Compound; Space group; System; Method; Remark; Result; expt.
monoclinic O9ScV3; C2/c; -; r²SCAN; -; "avg. on-site spring constant k of Sc 214 N/m; avg. on-site spring constant k of V 787 N/m; avg. on-site spring constant k of O 258 N/m"; -
tetragonal Al3LaRh; I4mm; -; r²SCAN; -; "average net Bader charge per La atom 1.46 e; average net Bader charge per Rh atom -3.12 e; average net Bader charge per Al atom 0.55 e"; -
FeNi6Zn; Fm-3m; -; r²SCAN; -; enthalpy of formation -0.1 eV atom⁻¹; -
ceria (CeO2); Fm-3m; -; Hartree-Fock; -; calculated Eg 14.0 eV; band gap 3.2 eV (bulk)
RaHf(PO4)2; C2/m; -; r²SCAN; -; volume per atom 15 Å3/atom; -
tetragonal CeRh2Sn2; P4/nmm; -; r²SCAN; -; "plasma frequency 3.46 eV; rms Fermi velocity ⟨v_F²⟩^(1/2) 3.91 ×10⁵ m/s; figure of merit ρ0λ 16.9 ×10⁻¹⁶ Ω m²; minimum plasma energy ħω_p 2.40 eV; highest plasma frequency ωp in any direction 3.89 eV; product of bulk resistivity and mean free path (ρ0λ) along the optimal axis 13.6 ×10⁻¹⁶ Ω m²"; -
SiAlCaBON glass (16.2 at.% Si, 11.5 at.% Al, 8.1 at.% Ca, 6.8 at.% B, 35.5 at.% O and 21.8 at.% N); -; -; r2SCAN+rVV10; a learned potential made the glass; "specific heat capacity in the harmonic approximation at 500 K 0.976 J/(g K); specific heat capacity in the harmonic approximation at 600 K 1.04 J/(g K)"; -
tetragonal ZrAl3(001) on top of hexagonal Hf(0001); -; -; r2SCAN+rVV10; -; "work of separation 3.99 J m⁻²; shortest nearest-neighbour distance across the interface 2.84 Å; CPD -0.39 eV"; -
CsO; Cmce; +1.5% uniaxial strain along [010]; PBEsol; without LO-TO splitting; highest phonon wavenumber at q = 0 (without LO–TO splitting) 836 1/cm; unstrained CsO (Immm): highest zone-centre phonon 742 cm⁻¹ (by Raman scattering)
monoclinic LaSbO4 (lanthanum orthoantimonate); P21/c; 300 K; r²SCAN; -; "median free path of the heat carriers 19 nm; median phonon group velocity (heat-carrying modes) 2.1 km/s; median lifetime of heat-carrying phonons 8.7 ps"; -
tetragonal Al4La; I4/mmm; -; r²SCAN; -; "r.m.s. amplitude of thermal vibration of La along the c-axis at T = 298 K 0.102 Å; rms displacement of La perpendicular to c at 298 K 0.090 Å; r.m.s. amplitude of thermal vibration of Al along the c-axis at T = 298 K 0.099 Å; rms displacement of Al perpendicular to c at 298 K 0.105 Å"; -
monoclinic B3Be2KO7; C2/c; 300 K; r²SCAN; -; median phonon group velocity (heat-carrying modes) 3.1 km/s; -
triclinic C14H14N4O4; P-1; -; r2SCAN+rVV10; -; enthalpy of formation -0.2 eV atom⁻¹; -
cubic ordered Cu4Te0.5S2.5; F-43m; -; r²SCAN; -; principal component of the electric field gradient at the tellurium site 0.00 ×10²¹ V/m²; -
Hf3O3N2; Cm; S on N's site, site 2a at 0.82 0 0.06; HSE06; further charges may be stable; "(+1/−1) CTL above the VBM 3.99 eV; (+1/−1) CTL below the CBM 0.56 eV; (−1/−2) CTL above the VBM 4.29 eV; (−1/−2) CTL below the CBM 0.26 eV"; -
tetragonal CoLaSi3; I4mm; -; r²SCAN; -; "shear modulus G 75.4 GPa; elastic modulus 187 GPa; transverse contraction ratio 0.24; density ρ 5.60 g/cm³; inverse volume compressibility 120 GPa; A^U 0.01"; -